{"compound": "CrPt4", "space_group": "I4/m", "method": "SevenNet-l3i5 (machine-learned potential)", "remark": "not the ground state", "volume [Å³ per atom]": 15.1}
{"compound": "CuLi2S2Se2Ta", "space_group": "Fmm2", "method": "DFT-PBEsol", "volume [Å³ per atom]": 21.5}
{"compound": "Mo5Nb6Pt", "space_group": "Immm", "method": "DFT-r2SCAN", "volume [Å³ per atom]": 16.6}
{"compound": "scheelite-type calcium tungstate", "system": "-1.5% strain applied along the [001] axis", "method": "DFT-PBEsol", "volume [Å³ per atom]": 12.7, "experiment": "unstrained CaWO4 (I41/a): volume = 13.03 Å³/atom (diffraction)"}
{"compound": "RbLiCN2", "space_group": "P2/c", "method": "DFT-r2SCAN", "volume [Å³ per atom]": 14.8}
{"compound": "SSeSi", "space_group": "Cmmm", "method": "r2SCAN+rVV10", "volume [Å³ per atom]": 24.8}
{"compound": "Sr2P2O7 (strontium pyrophosphate)", "space_group": "C2/m", "method": "SevenNet-0+D3(BJ) (machine-learned potential)", "volume [Å³ per atom]": 14.8, "experiment": "Sr2P2O7 (Pna21): volume = 14.42 Å³/atom (diffraction)"}
{"compound": "LiPo2Sc", "space_group": "P-3m1", "method": "r2SCAN+rVV10", "volume [Å³ per atom]": 27.6}
{"compound": "ClH2K3", "space_group": "P-3m1", "method": "HISS", "volume [Å³ per atom]": 25.7}
{"compound": "Cd2Zn4STe2Se3", "space_group": "Cm", "method": "Stillinger-Weber (force field)", "volume [Å³ per atom]": 25.8}
{"compound": "AuBaSn2", "space_group": "Cmcm", "method": "DFT-r2SCAN", "volume [Å³ per atom]": 29.4}
{"compound": "antifluorite magnesium germanide", "method": "DFT-PBEsol", "volume [Å³ per atom]": 21.4}
{"compound": "PbSi5", "space_group": "Fmm2", "system": "-2% strain applied along the [100] axis", "method": "DFT-r2SCAN", "volume [Å³ per atom]": 23.9}
{"compound": "N4PuZr2", "space_group": "Cmcm", "method": "DFT-r2SCAN", "volume [Å³ per atom]": 13.0}
{"compound": "Ta3Ti2", "space_group": "C2/m", "method": "DFT-PBEsol", "volume [Å³ per atom]": 17.2}
{"compound": "CeLiOP", "space_group": "P4/nmm", "method": "DFT-r2SCAN", "volume [Å³ per atom]": 16.1}